Calculated properties

## Hf44PtB90 (Cmmm)
DFT (PBEsol) results
volume: 9.7 Å³/atom

## K4V7CuAs8 (C2)
DFT (r2SCAN) results
magnetic moment: 0.40 μB/atom

## Fe2PtAu (P4/mmm)
DFT (r2SCAN) results
nearest neighbours (Fe–Pt): 2.67 Å
nearest neighbours (Au–Au): 2.75 Å

## BiPd6O8 (Fm-3m)
DFT (r2SCAN) results
mean Bader charge (Bi): 2.11 e
mean Bader charge (Pd): 0.94 e
mean Bader charge (O): -0.97 e

## Rb2PbO3 (Pnma)
DFT (r2SCAN) results
bulk modulus: 44 GPa

## Ba2GeSiN4 (I-4)
DFT (PBEsol) results
formation energy: -0.88 eV/atom

## Al3NPAs (Imm2)
WC results
remark: doubtful
hole mass (harmonic mean over directions): 0.317 m_e

## RbGdP4O12 (P21/c)
DFT (r2SCAN) results
Curie Weiss temperature: -0.074 K

## K9Y3Si12O32F2 (P-1)
DFT (r2SCAN) results
calculated least direct gap: 5.42 eV

## MoRhPd2 (R3m)
DFT (r2SCAN) results
field gradient Vzz (Mo): -0.82 ×10²¹ V/m²
field gradient's asymmetry (Mo): 0.00
quadrupole coupling size (Mo): 0.435 MHz
highest NQR line (Mo): 0.131 MHz
field gradient Vzz (Rh): 2.04 ×10²¹ V/m²
field gradient's asymmetry (Rh): 0.00

## YAu6Al (C2/m), neutral Au_{Y} center, supercell of 32 atoms
GAM results
density of states within about 0.4 eV of the Fermi level: 0.322 states/eV per atom

## Cd2Sn2AsP3 (Fmm2)
DFT (r2SCAN) results
energy of mixing from CdSnAs2 and CdSnP2 in the P-4m2 structure: 2.528 meV/atom

## La3Ag4Sn2 (C2/m)
DFT (r2SCAN) results
calculated band gap with spin-orbit coupling: 0.00 eV

## AgBiNiTe3 (Pnma)
r2SCAN+rVV10 results
formation energy: -0.13 eV/atom

## CaMg2Ag (P4/nmm)
DFT (r2SCAN) results
unscreened plasma energy of free electrons: 5.70 eV
lowest plasmon: 9.38 eV
plasmonic quality −ε1/ε2 at 633 nm: 1.8
sunlight absorbed by an opaque piece: 17 %
daylight through a 10 nm film: 39 %
width of hyperbolic range: 0.00 eV

## Fe3In2S2 (R-3m)
DFT (r2SCAN) results
states at the Fermi level: 0.54 per eV per atom

## CuMg2AlSe4 (I-42m)
DFT (r2SCAN) results
formation energy: -1.09 eV/atom

## Ti3NbSn2C2 (P3m1)
r2SCAN+rVV10 results
magnetic moment: 0.00 μB/atom

## beta-ytterbium orthoborate, for T = 300 K
DFT (r2SCAN) results
cubic forces at classical thermal displacements percent of harmonic: 14
four phonon percent of heat carrying phonons scattering: 5
tunnelling percent of conductivity: 5

## tin(II) oxide (I4/m), +2.4% biaxial (100) strain at constant perpendicular cell length
hybrid DFT (HSE06) results
calculated band gap: 1.86 eV
experiment: unstrained SnO (P4/nmm): band gap = 0.7 eV

## tungsten dinitride (P63/mmc)
DFT (r2SCAN) results
formation energy: -0.36 eV/atom

## Ga2AlPAs2 (Imm2), -3% biaxial (010) strain at constant perpendicular cell length
HSE06@PBE results
calculated smallest direct gap: 1.942 eV

## Mg4Pt5Sn6 (R3m)
DFT (r2SCAN) results
wavelength (dip in reflectance): 420 nm
reflectance (dip in reflectance): 32 %

## Hf2VAl (P4/mmm)
DFT (r2SCAN) results
states at the Fermi level: 0.46 per eV per atom

## CaSbCl6 (C2/m)
r2SCAN+rVV10 results
sizes of spin moments (with spin-orbit coupling, Sb): 0.18 μB

## TaCo4Ga3 (I4/mmm)
DFT (r2SCAN) results
magnetisation: 0.32 T
spin polarisation at Fermi level: 11 %

## V4ZnGeN2 (P-6m2)
DFT (r2SCAN) results
formation energy: -0.77 eV/atom

## trigonal trimagnesium dibismuthide, conduction electrons
HSE06 + SOC results
Seebeck coefficient at 300 K (doping 1e+18 per cm³): -35 μV/K
Seebeck coefficient at 300 K (doping 1e+19 per cm³): -35 μV/K
Seebeck coefficient at 300 K (doping 1e+20 per cm³): -35 μV/K
Seebeck coefficient at 300 K (doping 1e+21 per cm³): -30 μV/K

## Ca4YSe5 (I4/m)
r2SCAN+rVV10 results
shear modulus: 40.5 GPa
Young's modulus: 99.2 GPa
Poisson ratio: 0.23
density: 4.26 g/cm³
hydrostatic bulk modulus: 60.2 GPa
universal anisotropy index: 0.68

## Cu7Si (Fm-3m)
DFT (r2SCAN) results
nearest neighbours (Cu–Cu): 2.53 Å
nearest neighbours (Cu–Si): 2.53 Å

## SrEu2I6 (P-31m)
r2SCAN+rVV10 shifted to the HSE06 gap results
onset of direct absorption at 1 per μm: 3.46 eV
calculated onset above band gap: 0.11 eV
onset of direct absorption at 10 per μm: 3.83 eV
direct absorption at 589 nm: 0.00 per μm
efficiency of an ideal solar cell 0.5 μm thick by direct absorption: 1.4 %

## CoRe2O8·4H2O (P-1)
r2SCAN+U+rVV10 results
elastic constant (C44): 16.3 GPa
elastic constant (C55): 12.7 GPa
elastic constant (C66): 20.5 GPa
elastic constant (C14): -2.0 GPa
elastic constant (C15): 1.6 GPa
elastic constant (C16): -7.0 GPa